Computed values

- TiIn2ZnO6 [R3, No. 146], Se_O center (3-fold site), site fraction 1/24: r²SCAN unit cell dimension a 5.396 Å, length of lattice vector c 14.91 Å, mean shortest interatomic distance from the doping site 2.461 Å, atomic volume change ΔΩ/Ω0 7.730 %
- ordered Cd0.75Hg0.25Te [P-4m2, No. 115], Se_Te center (next to 2 Cd and 2 Hg), 12.5% Se doping: r²SCAN unit cell dimension a 4.609 Å, length of lattice vector c 13.00 Å, average bond length at the dopant site (4 nearest neighbors) 2.705 Å, atomic volume change ΔΩ/Ω0 -2.316 %
- ordered In0.125Ga0.875P [Amm2, No. 38]: r²SCAN unit cell dimension a 7.797 Å, unit cell dimension b 7.794 Å, length of lattice vector c 11.00 Å
- Bi2O2Se [I4/mmm]: RPBE unit cell dimension a 3.960 Å, length of lattice vector c 12.571 Å; vs lab value: a = 3.88, c = 12.16 Å (tetragonal layered)
- kesterite-type ZnCu2GeTe4, P_Cu center (site 2 of 2), site fraction 1/8: r²SCAN unit cell dimension a 6.124 Å, length of lattice vector c 11.93 Å, atomic volume change ΔΩ/Ω0 2.801 %
- antifluorite lithium selenide: PBEsol unit cell dimension a 5.946 Å; vs lab value: a = 6.02 Å (anti-fluorite, 298 K)
- K2CaC2O6 [R-3m, No. 166]: rev-vdW-DF2 unit cell dimension a 5.398 Å, length of lattice vector c 17.889 Å; vs lab value: a = 5.387, c = 18.16 Å (diffraction)
- Ga3Sc5 [P63/mcm, No. 193]: r2SCAN+rVV10 unit cell dimension a 8.058 Å, length of lattice vector c 5.916 Å; vs lab value: a = 8.067, c = 6.036 Å (Si3Mn5 type)
- CuFe2ScZr2 [I4mm, No. 107], +2.4% (110) biaxial strain: r²SCAN unit cell dimension a 4.458 Å, length of lattice vector c 20.06 Å, mass density 6.715 g/cm3, average nearest-neighbour interatomic distance 2.733 Å, distance from scandium to the closest atom in its first coordination shell 2.743 Å, maximum distance from Sc to its first-shell neighbors 3.615 Å
- 2H-niobium disulphide [P63/mmc, No. 194], +2.25% (0001) biaxial strain: r2SCAN+D3(BJ) unit cell dimension a 3.406 Å, length of lattice vector c 11.80 Å, mass density 4.400 g/cm3, average nearest-neighbour interatomic distance 2.489 Å, distance from sulfur to the closest atom in its first coordination shell 2.489 Å, maximum distance from S to its first-shell neighbors 2.489 Å; vs lab value: unstrained NbS2 (2H, P63/mmc): a = 3.31, c = 11.89 Å; unstrained NbS2 (hexagonal, P63/mmc): density 4.41 g/cm³
- orthorhombic AgCNS: PBEsol unit cell dimension a 6.886 Å, unit cell dimension b 11.23 Å, length of lattice vector c 4.090 Å; vs lab value: a = 7.043, b = 11.219, c = 4.083 Å (diffraction, on the paper's own axes)
- SnAu2K2S4 [P-1, No. 2]: optB88-vdW unit cell dimension a 7.261 Å, unit cell dimension b 8.204 Å, length of lattice vector c 9.204 Å, unit-cell parameter α 72.15 degrees, β 82.91 degrees, unit cell angle ∠(a, b) 69.12 degrees
- marcasite-type iron diselenide [Pnnm, No. 58]: BLYP unit cell dimension a 4.934 Å, unit cell dimension b 5.917 Å, length of lattice vector c 3.678 Å; vs lab value: a = 4.789, b = 5.777, c = 3.579 Å (148 K, diffraction, on the paper's own axes)
- Ir2RuSi2 [P-3m1, No. 164]: PBEsol unit cell dimension a 3.968 Å, length of lattice vector c 5.091 Å, mass density 12.96 g/cm3, average nearest-neighbour interatomic distance 2.410 Å
- In3B2As5 [Imm2, No. 44], -1.5% (100) biaxial strain: r²SCAN unit cell dimension a 3.909 Å, unit cell dimension b 19.11 Å, length of lattice vector c 5.687 Å, mass density 5.791 g/cm3, average nearest-neighbour interatomic distance 2.257 Å, distance from arsenic to the closest atom in its first coordination shell 2.062 Å
- BiTeSe3 [P21/m], at 0.5 GPa: r²SCAN unit cell dimension a 6.955 Å, unit cell dimension b 4.345 Å, length of lattice vector c 10.59 Å, mass density 6.027 g/cm3, average nearest-neighbour interatomic distance 2.728 Å, distance from selenium to the closest atom in its first coordination shell 2.464 Å